Calculated properties

Formula; Space group; System; Functional; Average volume per atom [Å³/atom]; observed
ilmenite NiTiO3; R-3; -; revTPSS; 10.0; volume = 10.08 Å³/atom (diffraction)
MgZnO2; R3m; at 10 GPa; r²SCAN; 11.1; -
Rh2SnS3; P-3m1, No. 164; -; r²SCAN; 17.9; -
Ag3CuY4Te8; P-4, No. 81; -; r²SCAN; 36.1; -
Ru2Ga3; I4/mmm, No. 139; -; GGA-PBEsol; 13.7; -
TiSiO3; C2/m; -; r2SCAN+U+rVV10; 12.2; -
LiLuC2O6; R-3, No. 148; +0.8% uniaxial deformation along [0001]; r²SCAN; 10.4; -
LuMoO3; P-1, No. 2; -; r²SCAN; 11.9; -
Bi2ZrO5; P42, No. 77; -; r2SCAN+rVV10; 15.1; -
SbTe2; C2/m; -; r²SCAN; 33.3; -
Rh5Co; P4/mmm, No. 123; under 3 GPa; GGA-PBEsol; 12.9; -
Ir2CuGa2; P4/mbm, No. 127; -; r²SCAN; 14.5; -
C14 TiCr2; -; -; MS2; 13.2; volume = 14.05 Å³/atom (diffraction)
TiPd2; I4/mmm, No. 139; -1.5% uniaxial deformation along [100]; GGA-PBEsol; 14.9; -
NaYSSe; R3m, No. 160; -; HISS; 24.1; -
Pb6CdSnSe8; P2/m; -0.5% uniaxial strain along [100]; HSE; 28.2; -
HfVCS; P-6m2; -; r²SCAN; 13.1; -
Y8Si5C; I-4, No. 82; -; HSEsol; 22.6; -
Sc11Pt4Ga9; Cmmm, No. 65; -; r²SCAN; 18.5; -
Pb3Ge7; R3m; -; HSE; 27.7; -
SiTe3; P21/c, No. 14; -; r2SCAN+rVV10; 34.3; -
Mn2Fe2Co; R3m, No. 160; -; r²SCAN; 12.1; -
Cs2SrOsO6; Fm-3m, No. 225; -; PET-OMat-S (machine-learned potential); 17.5; -
Ca2GdBiO6; R3, No. 146; -; r²SCAN; 14.5; -
MoHgInF6; P312, No. 149; -; PET-OMat-S (machine-learned potential); 23.7; -
MgTl2SiSe4; I-42m, No. 121; -; LDA; 24.5; -
BiSe2 (bismuth diselenide); C2/m, No. 12; -; r2SCAN+rVV10; 27.9; -
Ta2V2W3; R-3m, No. 166; -; SevenNet-0 (machine-learned potential); 16.0; -
BiCd2SbO6; R3; -; r²SCAN; 13.8; -
BaAl2Sn2O8; P-3; -; SevenNet-l3i5 (machine-learned potential); 18.0; -
SrCa2Cu9; R-3m, No. 166; -; r²SCAN; 16.3; -
Rb5LiO6; Imm2, No. 44; -; vdW-DF2; 22.3; -